crystal & symmetry & method & result & observed \\
\hline
rhombohedral Sc$_4$RhIr$_2$ & R$\bar{3}$m & PBEsol + spin-orbit coupling & resistivity at 300 K 24.0 μΩ cm & - \\
orthorhombic Pd$_5$AgZn$_6$ & Cmmm & r²SCAN & states at the Fermi level per eV per atom of its element (Pd 4d) 0.12; states at the Fermi level per eV per atom of its element (Ag 4d) 0.043; states at the Fermi level per eV per atom of its element (Zn 3d) 0.006 & - \\
rhombohedral Tb$_7$CoI$_{12}$ & R$\bar{3}$ & r2SCAN+rVV10 & density 6.15 g/cm³; energy above competing phases -10 meV/atom & - \\
orthorhombic NH$_4$CaBr$_3$ & Pnma & r2SCAN+rVV10 shifted to the HSE06 gap & refractive index at long wavelengths 1.75; electronic permittivity 3.08; refractive index at 589 nm 1.78; birefringence at long wavelengths 0.006; birefringence at 589 nm 0.006; Abbe number 36 & - \\
monoclinic Nb$_4$Co$_3$Ir & Pm & MACE-MPA-0 (machine-learned potential) & elastic Debye temperature 303.3 K & - \\
trigonal LaMgRh$_2$Ga$_2$ & P$\bar{3}$m1 & r²SCAN & unscreened plasma energy of free electrons 3.87 eV; least unscreened plasma energy over polarisations 2.54 eV; lowest plasmon 13.94 eV; plasmonic quality −ε1/ε2 at 633 nm 0.35; sunlight absorbed by an opaque piece 42 %; daylight through a 10 nm film 31 % & - \\
PdI2O6 homobilayer & - & r2SCAN+rVV10 & work of separation 0.784 J/m²; shear stiffness 76.5 GPa/nm; gap between the layers' outermost nuclei 1.05 Å & - \\
monoclinic C$_6$H$_8$ClN$_3$O$_2$ & P2$_1$/c & r2SCAN+rVV10 & volume 9.5 Å³ per atom & volume = 10.38 Å³/atom (298 K, diffraction) \\